Computed values

r2SCAN+SOC predicts that cubic MnCo₃ (space group Pm-3m) has an electronic density of states near the Fermi level (within about 0.2 eV) of 0.744 states/eV per atom, a maximum local spin moment of 3.547 μ_B and a maximum absolute local orbital moment of 0.081 μ_B. When Co0.75Mn0.25 (alloy, Fm-3m) is measured, the ordered moment is 0.6 μB (for Co, average moment).
r2SCAN+SOC predicts that TiIr7 (space group Fm-3m) (+2% biaxial strain in the (001) plane, other dimensions held) has an electronic density of states near the Fermi level (within about 0.2 eV) of 0.670 states/eV per atom, a strain-induced change in total energy of 26.79 meV/atom and an average of the two in-plane principal stresses (tension taken as positive) of 14.31 GPa.